| Crystal | Space group | Case | Functional | Remark | Calculated band-gap energy [eV] | measured |
|---|---|---|---|---|---|---|
| tetragonal Y$_3$Al$_2$ | No. 127 | - | r²SCAN | - | 0.0 | - |
| tetragonal CuAg$_2$SnTe$_4$ | No. 121 | - | HSE06 | - | 0.0 | - |
| rhombohedral KCeS$_2$ | No. 166 | - | HSE06 | - | 3.0 | - |
| orthorhombic Ba$_2$IrO$_3$(001) surface | No. 71 | 13.3 Å thick film | GGA-PBEsol | - | 0.0 | - |
| rhombohedral Ba$_3$Y$_4$O$_9$ | No. 155 | - | an optimally tuned hybrid with spin-orbit coupling | - | 5.5 | Ba3Y4O9 (R3): band gap 5.59 eV (powder, diffuse reflectance) |
| Ba3Po2Se | P-3m1 | - | r2SCAN+rVV10 | - | 1.7 | - |
| rhombohedral Ca$_2$ScNbO$_6$ | No. 148 | using the Sr$_2$ScNbO$_6$ cell parameters | HSE06 | - | 4.8 | - |
| rhombohedral Al$_4$P$_2$AsSb | No. 160 | +3% (0001) biaxial strain | GGA-PBEsol | - | 0.5 | - |
| BeCo2Al6O12 | R-3m | - | r2SCAN+U | - | 3.9 | - |
| W6Ge | P21/m | - | r²SCAN | - | 0.0 | - |
| triclinic SrRuO$_4$Cl | No. 2 | - | r²SCAN | - | 0.3 | - |
| Mg5Zn2O7 | I4/mmm | at 5 GPa | HSE06 | - | 4.6 | - |
| tetragonal CaWO$_4$ | No. 88 | +1% uniaxial strain parallel to [001] | r²SCAN | - | 4.6 | - |
| MgZn4S4Se | R3m | +2% biaxial strain in the (0001) plane | LDA | - | 1.7 | - |
| Cd$_x$Zn$_{1-x}$Te (x = 0.886) | No. 216 | random mixed crystal | HSE06 | - | 1.6 | - |
| Mo15Se19 | R-3c | - | r²SCAN | - | 0.0 | - |
| trigonal MoOF | No. 156 | - | HSE06 | - | 3.0 | - |
| orthorhombic Ba$_2$SrO$_3$ | No. 71 | - | r²SCAN | - | 2.6 | - |
| 6H-perovskite Ba$_3$LuRu$_2$O$_9$ | - | - | HSE06 | - | 1.6 | - |
| orthorhombic Tl$_2$MnF$_5$·H$_2$O | No. 63 | - | HSE06 | - | 3.4 | - |
| Ni5Ga2Sb | I4/mmm | - | r²SCAN | - | 0.0 | - |
| trigonal Cs$_2$CeHoSe$_4$ | No. 164 | - | HSE06 | 4f levels left out | 2.7 | - |
| rhombohedral PtNi$_2$Te$_3$Se$_3$ | No. 146 | using the PtPd$_2$Te$_3$Se$_3$ cell parameters | rev-vdW-DF2 | - | 0.0 | - |
| rhombohedral Fe$_3$Ti(PO$_4$)$_6$ | No. 146 | - | r2SCAN+U | - | 0.0 | - |
| tetragonal ThPdBeSi$_2$ | No. 119 | - | HSE06 | - | 0.0 | - |
| hexagonal Y$_2$AsTe | No. 194 | - | r2SCAN+rVV10 | - | 0.0 | - |
| ReMoB2 | Amm2 | - | LDA | - | 0.0 | - |
| orthorhombic Ba$_2$LaAlSe$_5$ | No. 36 | - | HSE06 | - | 2.4 | - |
| YCuBi2 | P4/nmm | (100) surface, 4.5 Å film | HSE06 | - | 0.3 | - |
| trigonal KCaSbI$_6$(11$\bar{2}$0) surface | No. 149 | 15.7 Å thick film | GGA-PBEsol | - | 2.1 | - |
| monoclinic Ba$_6$Sb$_2$AsN | No. 14 | - | HSE06 | - | 1.4 | - |
| rhombohedral GdAlH$_6$ | No. 166 | - | HSE06 | - | 3.2 | - |